Calculated properties

According to r²SCAN, TlBa4Bi3O12 [C2/m] has a Vzz(Tl) of 2.69 ×10²¹ V/m² and a quadrupole asymmetry parameter for thallium of 0.88. At the HSE level, a neutral Fe-on-Pt antisite defect (next to 4 Fe, 4 Ni and 4 Pt) in Fe2Pt3Ni3 [I4122] (32-atom cell, from the pure elements) (remark: doubtful: it includes the strain energy of another functional's geometry) shows a formation energy E_f of 0.35 eV. At the MACE-MPA-0 (machine-learned potential) level, Mo4SiGe [Pmc21] shows a K0 of 238 GPa. At the r²SCAN level, Ag2MnSnS4 [I-4] shows an energy offset ΔE to the next same-spin valence band of 0.00 eV. At the r2SCAN+rVV10 and r2SCAN level, Pb15TiO17 [Pmm2] shows a mean longitudinal optical phonon energy of 52 meV. According to PBEsol+DMFT at 600 K with a fixed double counting, Ti3NbC4 [Pm-3m] has a proportion of states on the magnetic ions at the poorer edge of the DMFT band gap, defined as 0 if the gap is absent or set by a broad band of 0.00 %. According to HSE, Cs3AuSn4 [Pmmn] has a calculated bandgap energy of 1.07 eV. According to r2SCAN + SOC, holes in LaI3 (lanthanum triiodide) [Cmcm] has a maximum S²σ/τ at 300 K of 3.9 ×10¹⁰ W/(m K² s), a maximum S²σ/τ at 600 K of 11 ×10¹⁰ W/(m K² s) and a maximum S²σ/τ at 900 K of 18 ×10¹⁰ W/(m K² s). At the BEEF-vdW level, ScCoBC [Pmc21] (remark: doubtful: it includes the strain energy of another functional's geometry) shows a formation energy of -0.33 eV/atom. According to TM, SrLaAl2Si2 [P-3m1] has a calculated bandgap energy of 0.00 eV. According to r²SCAN, Ba2Cu2Zn3 [C2/m] has a C46 of 7.5 GPa. According to r2SCAN+rVV10 with HSE06 band edges, a K substitutional on Mo in 2H-molybdenum(IV) sulfide [P63/mmc] (in the growth that favours it most) (remark: further charges may be stable) has a ΔHf (EF = E_VBM + Eg/2) of 6.80 eV. According to r2SCAN with HSE06 band edges, H at an interstitial site in CdZnGe2P4 [I-4] (in the growth that favours it most) has an E_f(q = +1, EF = E_VBM) of 0.65 eV, an E_f(q = 0, EF = E_VBM) of 2.33 eV and an E_f(q = -1, EF = E_VBM) of 3.27 eV. At the PBEsol+DMFT level, SrCdCu4O6 [Pmm2] shows a largest lasting magnetic moment of any d shell in the paramagnetic regime of 0.819 μB and a max. d-shell μ_inst of 0.929 μB. According to r2SCAN+rVV10, In2Al3Sb5 [C2] has a crystal density of 4.90 g/cm^3, an energy relative to competing phases of 1 meV atom⁻¹ and a cohesion energy of 3.27 eV/atom. At the r2SCAN+rVV10 level, C16H14N4O5 [P-1] shows a H–N nearest-neighbor distance of 1.02 Å, a C–H nearest-neighbor distance of 1.08 Å, a C–N nearest-neighbor distance of 1.16 Å, a C–O nearest-neighbor distance of 1.23 Å, an O–N nearest-neighbor distance of 1.23 Å and a nearest-neighbour C–C distance of 1.38 Å. At the r²SCAN level, Pd5In [P-62m] shows a plasma frequency of 4.68 eV, an RMS Fermi velocity of 4.33 ×10⁵ m/s, a resistivity–mean free path product (ρλ) of 11.5 ×10⁻¹⁶ Ω m², a minimum unscreened plasma frequency of 4.21 eV, a maximum plasma energy ħω_p of 4.90 eV and a ρ0λ along the best axis of 10.1 ×10⁻¹⁶ Ω m². According to r2SCAN + SOC, negative charge carriers (e⁻) in HgGa4P4Se [R3m] has a 300 K Seebeck coefficient when doped to 1e+18 carriers per cubic centimeter of -230 uV/K, a 300 K Seebeck coefficient when doped to 1e+19 carriers per cubic centimeter of -118 uV/K, a 300 K Seebeck coefficient when doped to 1e+20 carriers per cubic centimeter of -112 uV/K and a 300 K Seebeck coefficient when doped to 1e+21 carriers per cubic centimeter of -45 uV/K. At the DD-RSH-CAM level, ScNbO4 [P-4m2] shows a calculated minimum direct energy gap of 4.122 eV. In the lab, ScNbO4 (monoclinic wolframite-type, P2/c) shows a band gap of 4.8 eV (powder, UV-vis diffuse reflectance). At the r²SCAN level, Co59Ni22Hf19 metallic glass (remark: a learned potential made the glass; some cells are partly ordered) shows a volumetric mass density of 10.7 g/cm^3. According to r²SCAN, La15TcO15Se4S8F [Pm] has a K0 of 80 GPa. According to r2SCAN+rVV10, NaGaP2Se6 [P-31c] has a formation energy of -0.48 eV/atom. At the r2SCAN + SOC level, CdVSbO6 [P-31c] shows a magnitude of the valence-band spin splitting of 0.00 meV, a linear spin-splitting coefficient for holes of 0.00 eV Å, a CB spin splitting of 0.00 meV and a conduction-band spin-splitting coefficient α of 0.00 eV Å. According to r²SCAN, RuAs3 [P-1] has a shear modulus G of 90.1 GPa, an E-modulus of 219 GPa, a Poisson's ratio of 0.22, a crystal density of 7.39 g/cm^3, a bulk modulus −V(∂P/∂V) of 128 GPa and a universal elastic anisotropy index of 0.32. At the r²SCAN level, an As substitutional on Te paired with an As substitutional on Te in CdTe (cadmium telluride) (remark: the host may rearrange around As_Te–As_Te(0); a lower state of As_Te–As_Te(+1) may be missing) shows a metastable E(+/0) - E_VBM of 0.15 eV. According to r²SCAN, In2MoTeO8 [Cmmm] has an In 5s PDOS at EF (states/eV/In atom) of 0.004, an In 5p PDOS at EF (states/eV/In atom) of 0.003, a Mo 4d PDOS at EF (states/eV/Mo atom) of 0.24, a Te 5s PDOS at EF (states/eV/Te atom) of 0.046, a Te 5p PDOS at EF (states/eV/Te atom) of 0.022 and an O 2p PDOS at EF (states/eV/O atom) of 0.015. According to DFT-LDA, YGaSe2 [R-3m] has a formation energy of -1.26 eV/atom. At the r²SCAN level, La4Ge3Si [Pmm2] shows a C11 of 117 GPa, a C12 of 49.9 GPa, a C13 of 27.5 GPa, a C22 of 117 GPa, a C23 of 46.5 GPa and a C33 of 129 GPa. According to r²SCAN, CaRh6Si3As [P-6m2] has an unscreened Drude plasma energy of 3.31 eV, a lowest plasmon frequency of 20.08 eV, an opaque-surface solar absorptance α_sol of 47 %, a luminous transmittance of a 10 nm thick film of 22 %, a hyperbolic window width of 0.00 eV and an avg. Im ε_inter for λ from 800 to 2500 nm of 29. At the HSE level, La2Ni4InAs3 [P-4m2] shows a calculated band gap with SOC of 0.00 eV. According to PET-OMat-S (machine-learned potential), Y3In3Si [Imm2] has a Hill shear modulus of 24.61 GPa, an E_VRH of 64.61 GPa, a Poisson's ratio νH in the Hill approximation of 0.312, a polycrystalline longitudinal sound velocity of 3.929 km s⁻¹, a shear sound speed (polycrystalline) of 2.052 km s⁻¹ and a Debye temperature from elastic constants of 230.9 K. According to r2SCAN+rVV10, SrP3 [C2/m] has a cell volume per atom of 22.1 Å^3/atom.